With DFT-HSE06, we obtain for In₃AlP₂As₂ [R3m, no. 160] a V/N of 25.6 Å3/atom.
In experiments on La2NiO4 (I4/mmm), the volume is 13.52 Å³/atom (diffraction). With DFT-PBEsol, we obtain for K2NiF4-type La₂NiO₄ a V/N of 13.0 Å3/atom.
With DFT-r2SCAN, we obtain for SrCu₂Sn₂ [C2/m, no. 12] a V/N of 22.4 Å3/atom.
Calculations on CaAuSi [C2/m] with DFT-r2SCAN yield a V/N of 20.3 Å3/atom.
With r²SCAN+rVV10, we obtain for V2PtS2Se4 [P3m1] a V/N of 20.0 Å3/atom.
With DFT-r2SCAN, we obtain for NiZnGa₄ [P4/mcc, no. 124] a V/N of 15.3 Å3/atom.
Calculations on Ta₈Te₃ [R-3m, no. 166] with optPBE-vdW yield a V/N of 20.3 Å3/atom.
With DFT-r2SCAN, we obtain for Sr2Ni3Sb4 [P-4m2] a V/N of 23.1 Å3/atom.
With SOGGA11, we obtain for Ti₃MoN₄ [P-6m2, no. 187] a V/N of 9.8 Å3/atom.
Calculations on Sr₂Ag₂CoO₂Se₂ [I4/mmm, no. 139] with PET-OMat-S (machine-learned potential) yield a V/N of 18.8 Å3/atom.
When CaSc2O4 (Pnma) at ambient pressure is measured, the volume is 12.20 Å³/atom (diffraction). With DFT-r2SCAN, we obtain for calcium scandium oxide [Pnma, no. 62] (at a pressure of 20 GPa) a V/N of 10.6 Å3/atom.
With DFT-r2SCAN, we obtain for Sc₁₂C₅N [C2/m, no. 12] a V/N of 17.5 Å3/atom.
Calculations on Li₂InBS₄ [I-4, no. 82] with optB86b-vdW yield a V/N of 18.7 Å3/atom.
With rev-vdW-DF2, we obtain for HfSn4S4Se6 [P3m1] (+2% biaxial strain in the (0001) plane) a V/N of 25.3 Å3/atom.
As measured, TiFeSi2 (Pbam) has a volume of 13.05 Å³/atom (diffraction). Calculations on TiFeSi2 [Pbam] with DFT-r2SCAN yield a V/N of 12.8 Å3/atom.
With DFT-r2SCAN, we obtain for Ru₁₆Si₁₅Te [Fm-3m, no. 225] a V/N of 12.7 Å3/atom.
With DFT-r2SCAN, we obtain for Sc₂InAlN₄ [R-3m, no. 166] ([0001] axis strained uniaxially by -1%) a V/N of 10.9 Å3/atom.
With DFT-r2SCAN, we obtain for ScAgAuZn [F-43m] a V/N of 17.3 Å3/atom.
With PET-MAD-S 1.6 (machine-learned potential), we obtain for SnGe5S2Te4 [Cm] (-2% uniaxial strain along [100]) (remark: doubtful: the cells may differ in a second way, such as a distortion that only some of them made, so their differences needn't come from the stated change) a V/N of 27.7 Å3/atom.
Calculations on NaPbF3 [Pnma] with DFT-r2SCAN yield a V/N of 15.0 Å3/atom.
Calculations on Ba₈As₅ [C2/m, no. 12] with r²SCAN+rVV10 yield a V/N of 46.5 Å3/atom.
With DFT-r2SCAN, we obtain for CaAg₂Ga₅ [Immm, no. 71] a V/N of 19.4 Å3/atom.
With DFT-PBEsol, we obtain for Al₃PAs₂ [I-4m2, no. 119] a V/N of 22.0 Å3/atom.
Calculations on Sr₂TiSiO₆ [C2, no. 5] with DFT-r2SCAN yield a V/N of 14.1 Å3/atom.